Computed values

Q: What does r²SCAN give for tetragonal Ca₂ScPd₄Sn₃ (space group P-4m2)?
A: The volume-normalised absorption cross-section of a small spherical particle in water over 400–700 nm is 26 μm²/μm³ and the volume-normalised absorption cross-section of a small spherical particle in water over 700–1350 nm is 7.5 μm²/μm³.

Q: What does r²SCAN give for orthorhombic CdBe₄S₂Se₃ (space group Imm2)?
A: The lowest q = 0 optical phonon frequency ν_opt (minus sign if imaginary) is 49.87 1/cm.

Q: What does r²SCAN give for monoclinic Zr₂NbC₂ (space group C2/m) (remark: metallic, and in good metals electrons carry most of the heat)?
A: The bulk-to-shear modulus ratio is 1.78, the longitudinal wave velocity is 6.92 km s⁻¹, the vt is 3.93 km s⁻¹, the mean sound velocity vm is 4.37 km s⁻¹, the θ_Debye is 529 K and the minimum lattice thermal conductivity κ_min is 1.4 W/(m K).

Task: estimate the r²SCAN result for monoclinic Mg₂C₃ (space group C2/m).
Answer: theoretical band gap Eg 1.86 eV

Q: What does r²SCAN give for Ti2TaCo (space group P4/mmm)?
A: The DOS at the Fermi level is 0.83 per eV per atom.

Task: estimate the HSE result for monoclinic K₃Ho(PO₄)₂ (space group P2₁/m) (remark: 4f levels left out).
Answer: theoretical smallest valence-to-conduction band separation at the same k-point 7.11 eV

Task: estimate the r2SCAN+rVV10 result for Tl2HfSe3 (space group P21/m) (at 300 K).
Answer: median heat-carrier MFP 11 nm, median group velocity of heat-carrying phonons 1.3 km s⁻¹ and median heat-carrier lifetime 9.3 ps

Task: estimate the r²SCAN result for tetragonal Zr₂MnFe (space group P4/mmm).
Answer: unscreened intraband plasma energy 5.69 eV, smallest principal value of unscreened ħω_p 5.55 eV, lowest plasmon energy 16.61 eV, solar absorptance αs (opaque) 42 %, luminous transmittance of a 10 nm thick film 32 % and bandwidth of hyperbolic dispersion 0.00 eV

Q: What does r²SCAN give for tetragonal VPd₄Zn (space group P4/mmm)?
A: The C11 is 250 GPa, the C12 is 88.8 GPa, the C13 is 156 GPa, the C33 is 209 GPa, the C44 is 89.7 GPa and the C66 is 41.6 GPa.

Task: estimate the r2SCAN shifted to the HSE06 gap result for Ba2PaO3N (space group Immm).
Answer: lowest photon energy with direct absorption coefficient α_dir ≥ 1 μm⁻¹ 3.79 eV, theoretical absorption onset relative to the band gap 0.85 eV, lowest photon energy with direct absorption coefficient α_dir ≥ 10 μm⁻¹ 4.77 eV, direct optical absorption coefficient α at λ = 589 nm 0.00 per μm and theoretical maximum power conversion efficiency of a 0.5 μm thick solar cell from direct absorption 0.3 %

Task: estimate the r²SCAN result for rhombohedral AlB₆As₇ (space group R3).
Answer: mean atomic volume 14.9 Å³ per atom

Task: estimate the r²SCAN result for tetragonal YAgF₄ (space group P4/mmm).
Answer: m*_DOS (electrons) 0.58 m0, effective density of states for electrons at T = 300 K 1.1e+19 cm^-3, energy of the next conduction band above the lowest one 2.45 eV, hole effective mass 14 m0, hole density-of-states effective mass 29 m0 and effective density of states in the valence band at 300 K 4e+21 cm^-3

Q: What does r²SCAN give for cubic Y₂RhIr (space group Fm-3m)?
A: The Y 4d partial density of states at the Fermi level per eV per Y atom is 0.18, the Rh 4d partial density of states at the Fermi level per eV per Rh atom is 0.54 and the Ir 5d partial density of states at the Fermi level per eV per Ir atom is 0.28.

Task: estimate the r²SCAN result for orthorhombic Ir₂S₃ (space group Pbcn).
Answer: Frohlich coupling strength for holes 0.085, hole polaron binding energy 2.9 meV, effective mass of the hole polaron 0.89 m0 and mean polar LO phonon energy 34 meV

Q: What does r²SCAN give for orthorhombic Pd₆Cu₅Sn (space group Cmmm)?
A: The E_f is -0.25 eV/atom.

Q: What does r²SCAN give for CaMgPt2Ga (space group I-4m2)?
A: The Ca 3d partial density of states at the Fermi level per eV per Ca atom is 0.25, the Pt 5d partial density of states at the Fermi level per eV per Pt atom is 0.21, the Ga 4s partial density of states at the Fermi level per eV per Ga atom is 0.080 and the Ga 4p partial density of states at the Fermi level per eV per Ga atom is 0.51.

Q: What does r²SCAN give for tetragonal CrPdAu₂ (space group P4/mmm)?
A: The bulk modulus is 147 GPa.

Q: What does r2SCAN+rVV10 give for monoclinic KAgBiCl₆ (space group C2)?
A: The EFG tensor eigenvalue Vzz for Bi is 16.8 ×10²¹ V/m², the EFG asymmetry (Bi) is 0.18, the Bi quadrupolar coupling magnitude is 172 MHz and the highest pure quadrupole resonance frequency of bismuth is 28.5 MHz.

Q: What does r²SCAN give for tetragonal Sr₂CrPt₄Ge₃ (space group P-4m2)?
A: The mean atomic volume is 19.6 Å³ per atom.

Q: What does r²SCAN give for the neutral V_Ni defect in tetragonal CaNi₄Sn₂ (space group I4/mcm) (Ni-rich)?
A: The formation energy before geometry optimization is 0.63 eV and the net magnetic moment change Δμ is 0.0 μB.

Task: estimate the r2SCAN with spin–orbit coupling result for orthorhombic Zn₂VN₃ (space group Cmc2₁).
Answer: S_undoped(900 K) with DOS scattering -630 μV K⁻¹

In experiments on Ba2IrO4 (I4/mmm), the band gap is 0.11 eV (film, 295 K, optical absorption edge).
Task: estimate the HSE result for tetragonal Ba₂IrO₄ (space group I4₁/acd).
Answer: theoretical band gap Eg 0.00 eV

Q: What does r²SCAN give for tetragonal Ag₄Au₄Al (space group I4/mmm)?
A: The resistivity × MFP, worst axis is 12.2 ×10⁻¹⁶ Ω m².

Task: estimate the AMSET without the carriers' screening of phonons (r2SCAN's bands fitted to HSE06's, with spin-orbit coupling) result for monoclinic MgCd₂ZnSb₄ (space group P2₁) (temperature: 600, bands: hse06, carriers: electrons, doping: 19).
Answer: AMSET-calculated electron mobility μe at 600 K 180 cm²/Vs, electron drift mobility along the second-best axis at T = 600 K from AMSET 184 cm²/Vs, ratio of POP to total scattering rate for electrons in the pristine crystal at T = 600 K 93 %, Fröhlich scattering rate for electrons in the pristine material at 600 K 37.5 per ps, electron mobility at n = 10¹⁹ cm⁻³ and 600 K (AMSET) 153 cm²/Vs and electrical conductivity σ calculated with AMSET for 10¹⁹ cm⁻³ electron doping at 600 K 245 S/cm